{"formula": "La6CoIr2Pt", "sg": "R3", "xc": "r²SCAN", "hull distance [meV per atom]": 93, "E_coh [eV per atom]": 5.42, "DOS at the Fermi level [per eV per atom]": 0.67, "band-structure Sommerfeld coefficient γ_band [mJ/(mol K²)]": 15.9, "crystal density [g/cm3]": 8.25, "E_form (SOC) [eV per atom]": -0.565}
{"formula": "ScNi4Sb", "sg": "F-43m", "xc": "r²SCAN", "hull distance [meV per atom]": 152, "E_coh [eV per atom]": 4.54, "DOS at the Fermi level [per eV per atom]": 0.56, "band-structure Sommerfeld coefficient γ_band [mJ/(mol K²)]": 7.86, "crystal density [g/cm3]": 8.30, "E_form (SOC) [eV per atom]": -0.338}
{"formula": "Hf5Te8", "sg": "C2/m", "xc": "r2SCAN+rVV10", "hull distance [meV per atom]": 0.0, "E_coh [eV per atom]": 5.05, "DOS at the Fermi level [per eV per atom]": 0.40, "band-structure Sommerfeld coefficient γ_band [mJ/(mol K²)]": 12.2, "crystal density [g/cm3]": 8.64, "E_form (SOC) [eV per atom]": -0.927}
{"formula": "V6GeSi", "sg": "Pm-3", "xc": "r²SCAN", "hull distance [meV per atom]": 0.0, "E_coh [eV per atom]": 5.02, "DOS at the Fermi level [per eV per atom]": 1.13, "band-structure Sommerfeld coefficient γ_band [mJ/(mol K²)]": 21.36, "crystal density [g/cm3]": 6.48}
{"formula": "Co6InAs4", "sg": "P-6m2", "xc": "r²SCAN", "hull distance [meV per atom]": 170, "E_coh [eV per atom]": 3.85, "DOS at the Fermi level [per eV per atom]": 0.52, "band-structure Sommerfeld coefficient γ_band [mJ/(mol K²)]": 13.5, "crystal density [g/cm3]": 8.79}
{"formula": "PdPtCuIn", "sg": "Pmmm", "xc": "r²SCAN", "hull distance [meV per atom]": 17, "E_coh [eV per atom]": 4.45, "DOS at the Fermi level [per eV per atom]": 0.21, "band-structure Sommerfeld coefficient γ_band [mJ/(mol K²)]": 2.04, "crystal density [g/cm3]": 13, "E_form (SOC) [eV per atom]": -0.417}
{"formula": "W2VS5Te", "sg": "Cm", "xc": "PBEsol+DMFT", "electronic specific-heat coefficient γ [mJ/(mol K²)]": 16.290}
{"formula": "HfZrNi", "sg": "Fmmm", "xc": "r²SCAN", "hull distance [meV per atom]": 19, "E_coh [eV per atom]": 5.88, "DOS at the Fermi level [per eV per atom]": 0.76, "band-structure Sommerfeld coefficient γ_band [mJ/(mol K²)]": 5.40, "crystal density [g/cm3]": 10.1, "E_form (SOC) [eV per atom]": -0.321}
{"formula": "Na2AgCuBr6", "sg": "P1", "xc": "r2SCAN+rVV10", "hull distance [meV per atom]": 47, "E_coh [eV per atom]": 2.74, "DOS at the Fermi level [per eV per atom]": 0.20, "band-structure Sommerfeld coefficient γ_band [mJ/(mol K²)]": 4.7, "crystal density [g/cm3]": 4.40}
{"formula": "Sr2ScCrAsO3", "sg": "P4/nmm", "xc": "r²SCAN", "hull distance [meV per atom]": 0.0, "E_coh [eV per atom]": 5.40, "DOS at the Fermi level [per eV per atom]": 0.23, "band-structure Sommerfeld coefficient γ_band [mJ/(mol K²)]": 4.24, "crystal density [g/cm3]": 4.92}
{"formula": "V5Re6Si", "sg": "Cmmm", "xc": "PBEsol+DMFT", "electronic specific-heat coefficient γ [mJ/(mol K²)]": 14.30}
{"formula": "Y5BiTe5", "sg": "C2/m", "xc": "r2SCAN+rVV10", "hull distance [meV per atom]": 8, "E_coh [eV per atom]": 4.91, "DOS at the Fermi level [per eV per atom]": 0.33, "band-structure Sommerfeld coefficient γ_band [mJ/(mol K²)]": 8.6, "crystal density [g/cm3]": 6.16, "E_form (SOC) [eV per atom]": -1.557}
{"formula": "OsSb2", "sg": "Pnnm", "case": "element: Sb", "xc": "PBEsol, harmonic, at constant volume", "harmonic Cv(298 K) from PBEsol [J/(mol K)]": 71.1}
{"formula": "La21Mn8In7C12", "sg": "Fm-3m", "xc": "r²SCAN", "hull distance [meV per atom]": 15, "E_coh [eV per atom]": 4.90, "DOS at the Fermi level [per eV per atom]": 0.85, "band-structure Sommerfeld coefficient γ_band [mJ/(mol K²)]": 96.5, "crystal density [g/cm3]": 6.14}
{"formula": "Ni2AuAl5", "sg": "P2", "xc": "PBEsol+DMFT", "electronic specific-heat coefficient γ [mJ/(mol K²)]": 6.168}
{"formula": "Ca2MgRh4As3", "sg": "P-4m2", "xc": "r²SCAN", "hull distance [meV per atom]": 39, "E_coh [eV per atom]": 4.47, "DOS at the Fermi level [per eV per atom]": 0.59, "band-structure Sommerfeld coefficient γ_band [mJ/(mol K²)]": 14.0, "crystal density [g/cm3]": 6.90}
{"formula": "BaCuSb2", "sg": "Cmcm", "xc": "r2SCAN+rVV10", "hull distance [meV per atom]": 12, "E_coh [eV per atom]": 3.66, "DOS at the Fermi level [per eV per atom]": 0.28, "band-structure Sommerfeld coefficient γ_band [mJ/(mol K²)]": 2.64, "crystal density [g/cm3]": 6.72, "E_form (SOC) [eV per atom]": -0.676}
{"formula": "Rh2TlAl", "sg": "P4/mmm", "xc": "r2SCAN, harmonic, at constant volume", "harmonic heat capacity CV at 298 K (r2SCAN) [J/(mol K)]": 93.6}
{"formula": "Li4Cu3AcF12", "sg": "Im-3", "xc": "r²SCAN", "hull distance [meV per atom]": 29, "E_coh [eV per atom]": 4.45, "DOS at the Fermi level [per eV per atom]": 0.76, "band-structure Sommerfeld coefficient γ_band [mJ/(mol K²)]": 36.0, "crystal density [g/cm3]": 5.29}
{"formula": "BaCaPtAl", "sg": "R3m", "xc": "r2SCAN+rVV10", "hull distance [meV per atom]": 106, "E_coh [eV per atom]": 4.22, "DOS at the Fermi level [per eV per atom]": 0.75, "band-structure Sommerfeld coefficient γ_band [mJ/(mol K²)]": 7.08, "crystal density [g/cm3]": 5.07, "E_form (SOC) [eV per atom]": -0.637}
{"formula": "PtIn6Ge2O9", "sg": "Fm-3m", "lab value": "volume 14.14 Å³/atom (293 K, diffraction)", "xc": "r²SCAN", "equilibrium volume at 300 K [Å^3/atom]": 14.48, "density at 300 K [g/cm3]": 7.48, "static bulk modulus B0 [GPa]": 140, "bulk modulus at 0 K [GPa]": 136, "bulk modulus at 300 K [GPa]": 133, "constant-pressure heat capacity at 300 K [J/(mol K)]": 373}
{"formula": "Hf2FeSi2", "sg": "P4/mbm", "xc": "r²SCAN", "hull distance [meV per atom]": 49, "E_coh [eV per atom]": 6.05, "DOS at the Fermi level [per eV per atom]": 0.33, "band-structure Sommerfeld coefficient γ_band [mJ/(mol K²)]": 3.90, "crystal density [g/cm3]": 9.83, "E_form (SOC) [eV per atom]": -0.706}
{"formula": "SrCr5S8", "sg": "Cm", "xc": "r²SCAN", "hull distance [meV per atom]": 35, "E_coh [eV per atom]": 4.26, "DOS at the Fermi level [per eV per atom]": 0.27, "band-structure Sommerfeld coefficient γ_band [mJ/(mol K²)]": 9.0, "crystal density [g/cm3]": 3.94}
{"formula": "La2H4S", "sg": "R-3m", "xc": "r²SCAN", "CV at 50 K [J/(mol K)]": 23.8, "CV at 100 K [J/(mol K)]": 51.8, "CV at 200 K [J/(mol K)]": 79.1, "CV at 298 K [J/(mol K)]": 101.5, "CV at 600 K [J/(mol K)]": 143.5, "CV at 1000 K [J/(mol K)]": 161.7}
{"formula": "La2Fe17", "sg": "R-3m", "case": "-1% (0001) biaxial strain", "xc": "PBEsol+DMFT", "electronic specific-heat coefficient γ [mJ/(mol K²)]": 299.1}
{"formula": "YAu4Al8Si", "sg": "I4/mmm", "xc": "r²SCAN", "hull distance [meV per atom]": 0.0, "E_coh [eV per atom]": 4.22, "DOS at the Fermi level [per eV per atom]": 0.25, "band-structure Sommerfeld coefficient γ_band [mJ/(mol K²)]": 8.4, "crystal density [g/cm3]": 7.27, "E_form (SOC) [eV per atom]": -0.600}
{"formula": "RuO2", "sg": "P42/mnm", "case": "-0.75% biaxial strain in the (001) plane", "lab value": "RuO2 (P42/mnm): Sommerfeld coefficient 5.13 mJ/(mol K²) (from 1.1 to 10 K, from the heat capacity, on a single crystal)", "xc": "PBEsol+DMFT", "electronic specific-heat coefficient γ [mJ/(mol K²)]": 12.378}
{"formula": "Zr3NiRh2Zn3", "sg": "P-62m", "xc": "r²SCAN", "hull distance [meV per atom]": 30, "E_coh [eV per atom]": 4.72, "DOS at the Fermi level [per eV per atom]": 0.66, "band-structure Sommerfeld coefficient γ_band [mJ/(mol K²)]": 13.95, "crystal density [g/cm3]": 8.30}
{"formula": "Ti4Nb2Ge3C3", "sg": "C2/c", "xc": "r²SCAN", "hull distance [meV per atom]": 18, "E_coh [eV per atom]": 6.30, "DOS at the Fermi level [per eV per atom]": 0.41, "band-structure Sommerfeld coefficient γ_band [mJ/(mol K²)]": 11.6, "crystal density [g/cm3]": 6.43}
{"formula": "Ta2VO6", "sg": "P4_2/mnm", "xc": "a learned potential, harmonic, on a structure that the potential relaxed and DFT didn't", "ω_upper/ω_lower of the lowest phonon gap (MLIP, 1 if none)": 1, "EZP (ML potential) [meV per atom]": 69.3, "MLIP vibrational entropy S_vib at 298 K [J/(mol K)]": 171.0}
{"formula": "SrGa2", "sg": "Imma", "xc": "r²SCAN", "hull distance [meV per atom]": 49, "E_coh [eV per atom]": 3.04, "DOS at the Fermi level [per eV per atom]": 0.16, "band-structure Sommerfeld coefficient γ_band [mJ/(mol K²)]": 1.11, "crystal density [g/cm3]": 5.37}
{"formula": "(110)-oriented NbAu4 surface", "sg": "I4/m", "case": "4.5-Å-thick slab", "xc": "PBEsol+DMFT", "electronic specific-heat coefficient γ [mJ/(mol K²)]": 16.835}